Computed values

DFT-PBEsol predicts that CaMg2Sb2 [P-3m1, No. 164] (under biaxial strain of +1% in the (0001) plane) has a lowest optical phonon at the zone centre (negative if imaginary) of 76.32 cm⁻¹, a mean lattice thermal conductivity at 300 K of 4.686 W/(m K), a lattice thermal conductivity across the c axis at 300 K of 4.748 W/(m K), a lattice thermal conductivity along the c axis at 300 K of 4.563 W/(m K) and a mean lattice thermal conductivity at 300 K with a single isotope of each element of 4.738 W/(m K). As measured, unstrained CaMg2Sb2 (P-3m1) has a thermal conductivity of 4.55 W/(m K) (polycrystal, 295 K, laser flash). DFT-PBEsol predicts that GaBAs2 [R3m, No. 160] (under biaxial strain of +1.6% in the (0001) plane) has a calculated band gap of 0.23 eV. r2SCAN+U gives Fe3VO6 [P1, No. 1] a density of 4.73 g/cm³ and an energy above competing phases of 74 meV/atom. DFT (r2SCAN) gives LuAuAl [Pnma, No. 62] a density of 11.20 g/cm³, an energy above competing phases of 6 meV/atom, a cohesive energy of 4.62 eV/atom and a states at Fermi level of 0.46 per eV per atom. DFT-PBE gives FeTa2O6 [P42/mnm] a largest atomic moment of 3.37 μB, a magnetisation of 0.00 T and a lead of parallel spins over the best other order of -4 meV per magnetic atom. Measurements on FeTa2O6 (P42/mnm) find an ordered moment of 4.08 μB (for Fe). DFT (r2SCAN) gives Mn3CoH5 [C2/c, No. 15] a density of 5.48 g/cm³, a cohesive energy of 2.88 eV/atom and a states at Fermi level of 0.16 per eV per atom. DFT (r2SCAN) gives Pd3TlInS2 [R-3m, No. 166] a phonon-limited resistivity at 300 K along the best direction in r2SCAN of 38.39 μΩ cm, a ratio of the highest to the lowest resistivity by direction in r2SCAN of 1.39, a phonon-limited resistivity at 77 K by Ziman's formula in r2SCAN of 8.31 μΩ cm, a rise of the phonon-limited resistivity with temperature at 300 K in r2SCAN of 0.35 % per K, a Drude lifetime of the electrons at 300 K of 19.0 fs and a plasma energy in r2SCAN of 2.46 eV. DFT (r2SCAN) gives BaSrOSe [P4/nmm, No. 129] a density of 4.90 g/cm³, an energy above competing phases of 75 meV/atom and a cohesive energy of 4.91 eV/atom. PET-OMat-S (machine-learned potential) predicts that Ta4Co8AlAg3 [I4/mmm, No. 139] has a bulk modulus of 194 GPa. r2SCAN+rVV10 gives CrTcI7 [P42/m, No. 84] a density of 4.83 g/cm³, an energy above competing phases of 153 meV/atom and a cohesive energy of 2.54 eV/atom. DFT-PBE predicts that CaCu3Ge4O12 [Im-3, No. 204] has a density of 6.03 g/cm³, an energy above competing phases of 97 meV/atom and a cohesive energy of 4.63 eV/atom. SevenNet-0 (machine-learned potential) gives HfTiCN [P4/mmm, No. 123] a bulk modulus of 271 GPa. HSE06+D3 gives AgAu4I5 [I-42m, No. 121] a calculated least direct gap of 1.82 eV, a density of 8.31 g/cm³ and an energy above competing phases of 66 meV/atom. DFT (r2SCAN) predicts that KBa4Nb3S12 [P1] has a formation energy of -1.73 eV/atom. r2SCAN+rVV10 predicts that Nb2S4IBr3 [Cm, No. 8] has a net magnetic moment of 0.00 μB/atom. DFT-PBE gives 1T-cobalt disulfide a formation energy of -0.30 eV/atom. Experiment gives CoS2 (cattierite, Pa-3) a formation enthalpy of -32.1 kcal/mol (298 K). DFT (r2SCAN) predicts that sodium tetrafluoroborate (NaBF4) [F-43m, No. 216] has a volume of 14.2 Å³/atom. Measurements on NaBF4 (Cmcm) find a volume of 12.11 Å³/atom (diffraction). DFT-PBEsol gives rhombohedral antimony (+2% biaxial strain in (0001), no Poisson relaxation) (remark: doubtful: the k-mesh, or the interpolation on it, may be too coarse) a density of states within about 0.2 eV of the Fermi level of 0.059 states/eV per atom. PET-OMAD-S (machine-learned potential) gives rock-salt ZrN [Fm-3m] (at 2.5 GPa) a volume of 11.7 Å³/atom. In the lab, ZrN (Fm-3m) at ambient pressure shows a volume of 11.99 Å³/atom (diffraction). time-dependent LDA predicts that MnIr4 [I4/m, No. 87] has a main peak of electron energy loss by TDDFT of 32.6 eV. r2SCAN+rVV10 gives Cs2TlBeI5 [I4/mcm, No. 140] a density of 4.88 g/cm³ and a cohesive energy of 2.84 eV/atom. DFT (r2SCAN) predicts that MgAl2Se4 [R-3m, No. 166] has a formation energy of -1.14 eV/atom. DFT (r2SCAN) predicts that TlBeF4 [P-3, No. 147] has a density of 5.46 g/cm³, an energy above competing phases of 31 meV/atom and a cohesive energy of 4.30 eV/atom. DFT (r2SCAN) gives YIrGa [Pnma, No. 62] a density of 10.25 g/cm³, an energy above competing phases of -26 meV/atom, a cohesive energy of 5.64 eV/atom and a states at Fermi level of 0.54 per eV per atom.